crystal	symmetry	system	experimental value	functional	result
AlInCu2S2TeSe	No. 1	-	-	HSE06	calculated minimum vertical band gap 1.654 eV
fluorite CeO2	-	-	smallest direct gap = 3.27 eV (cubic fluorite, powder, UV-vis absorption)	PBEsol+D3(BJ)	calculated minimum vertical band gap 2.104 eV
SnCl2	No. 12	sheet, 1L	bulk SnCl2 (Pnma): band gap = 3.9 eV	HSE12	calculated minimum vertical band gap 3.749 eV
Tl2NbSCl5	I4mm	-	-	r²SCAN	calculated minimum vertical band gap 2.143 eV
Ruddlesden-Popper Sr2TiO4	I4/mmm	-	-	WC	calculated minimum vertical band gap 2.155 eV
KIBr2	P63/mmc	-	-	BEEF-vdW	calculated minimum vertical band gap 1.607 eV
Al2In3P3As2	No. 44	-	-	r²SCAN	calculated minimum vertical band gap 1.265 eV
ZnSrBa2S4	No. 10	-	-	GW (G0W0@r2SCAN)	calculated minimum vertical band gap 2.939 eV
BiCd2Mg2Cs4Sb3	No. 42	under 1.5 GPa	-	PBE0	calculated minimum vertical band gap 1.438 eV
Sr2SeH2	No. 139	-	-	HSE06	calculated minimum vertical band gap 3.266 eV
SrCa3O4	Pm-3m	+1% biaxial strain in the (001) plane	-	r2SCAN+D3(BJ)-ATM	calculated minimum vertical band gap 3.809 eV
YbCs2Cl4	No. 139	+1.5% equibiaxial strain in (001), other strain components zero	-	HSE06	calculated minimum vertical band gap 2.752 eV; total energy per atom referenced to zero strain 2.256 meV/atom; direction-averaged in-plane stress σip (positive for tension) 0.623 GPa